Calculated properties

When the strontium silver gold germanide SrAgAuGe (I4/mmm) is calculated with r2SCAN, the net magnetization is 0.0 Bohr magnetons per atom. In experiments on EuGd2O4 (Pnma), the saturation moment per atom is 3 μB (powder, in a saturating field, DC magnetization down to 2 K). When the europium gadolinium oxide EuGd₂O₄ (Fd3̄m) is calculated with r2SCAN, the net magnetization is 0.0 Bohr magnetons per atom. We ran r2SCAN on the lanthanum scandium nitride LaSc₂N₃ (Imm2) and found that its net magnetization is 0.0 Bohr magnetons per atom. When magnesium monoxide (Fm3̄m) is calculated with PBE0, the net magnetization is 0.0 Bohr magnetons per atom. When the sodium zinc gallium telluride NaZn₂GaTe₄ (I4̄2m) is calculated with HSE06, the net magnetization is 0.0 Bohr magnetons per atom. We ran r2SCAN+U on the sodium iron palladium fluoride Na₂FePdF₇ (Imma) and found that its net magnetization is 0.3 Bohr magnetons per atom. When the sodium plutonium chloride Na₂PuCl₆ (C2/m) is calculated with HSE06, the net magnetization is 0.4 Bohr magnetons per atom. When the barium hafnium zirconium oxide Ba₂HfZrO₆ (Fm3̄m) is calculated with r2SCAN, the net magnetization is 0.0 Bohr magnetons per atom.